First-principles data

## La2Rh3As in R-3m
HSE06 hybrid DFT results
calculated bandgap energy: 0.00 eV

## hexagonal TaNb2Te5 in P63/mmc
r2SCAN+rVV10 results
mean atomic volume: 25.9 Å^3/atom

## Ni2B in I4/mcm, +2.25% shear strain between [001] and [100]
SCAN+rVV10 results
density of states within about 0.2 eV of the Fermi energy: 0.576 states/eV per atom

## rhombohedral Li2AgAsI6 in R-3
HSE06 hybrid DFT results
remark: doubtful
average electron effective mass: 1.25 m₀

## La3YGa4 in P4/mmm, neutral Y vacancy, 32-atom cell, from the pure elements
r2SCAN+SOC results
remark: doubtful: it includes the strain energy of another functional's geometry
formation energy E_f: 2.36 eV

## Pt4Cu3Sb in I4/mmm
r2SCAN meta-GGA results
C11: 275 GPa
C12: 162 GPa
C13: 180 GPa
C33: 236 GPa
C44: 71.0 GPa
C66: 83.4 GPa

## orthorhombic Na2AuSb in Cmcm, temperature: 300, mass of: Au, mass: 50.0
Boltzmann equation in r2SCAN, with Au's mass set to 50 results
coherence fraction κC/(κP + κC) at 300 K from r2SCAN BTE calculations with one element's mass modified: 14.72 %
four-phonon contribution to the total scattering rate of heat-carrying phonons at 300 K with one element's mass modified (BTE, r2SCAN): 18.9 %
phonon mean free path at 50% cumulative lattice thermal conductivity at 300 K (BTE, r2SCAN, one element's mass changed): 11.0 nm
lattice thermal conductivity along the a axis at 300 K from the Boltzmann transport equation in r2SCAN with the atomic mass of one element changed: 0.92 W m⁻¹ K⁻¹
r2SCAN lattice thermal conductivity κ_lat in the b direction at 300 K from the Boltzmann transport equation with one element's mass altered: 0.80 W m⁻¹ K⁻¹
c-axis lattice thermal conductivity at 300 K from the Boltzmann transport equation in r2SCAN with the atomic mass of one element altered: 1.15 W m⁻¹ K⁻¹

## Y3Mg3PtSi2 in P-62m
r2SCAN meta-GGA results
position of the reflectivity dip: 520 nm
reflectance at the dip minimum: 43 %

## half-Heusler TiPtSn
r2SCAN+rVV10 results
mean atomic volume: 19.6 Å^3/atom
experiment: volume = 19.48 Å³/atom (diffraction)

## In3VO6 in R-3, (10-11) surface, ending in half a plane of O over In, O and InO2
r2SCAN meta-GGA results
vacuum work function: 4.72 eV

## orthorhombic CoPd2 (013) in Immm
r2SCAN meta-GGA results
surface energy: 1.50 J m-2

## InFeB2O6 in R-3, +1% uniaxial strain along [11-20]
HSE06 hybrid DFT results
remark: not the ground state
mean atomic volume: 9.7 Å^3/atom

## rhombohedral NaLi2MoF6 in R-3, +3% uniaxial strain along [0001], other dimensions held
MACE-MPA-0 (machine-learned potential) results
lowest zone-center optical phonon frequency (negative if imaginary): 104.5 cm^-1

## tetragonal Ag2CuAl in P4mm
r2SCAN meta-GGA results
absolute value of the nuclear quadrupole coupling constant of aluminum: 0.703 MHz
highest nuclear quadrupole resonance frequency of aluminum: 0.211 MHz

## triclinic BaDyFe4O7 in P1
r2SCAN+U results
effective density of states at the valence band edge at 300 K: 8.6e+19 per cm³
splitting between the top valence band and the next same-spin band: 0.25 eV
energy offset to the valence-band maximum of the other spin channel: 0.22 eV

## orthorhombic Y2CuGaGe2 in Imm2
r2SCAN meta-GGA results
bulk modulus B0: 94 GPa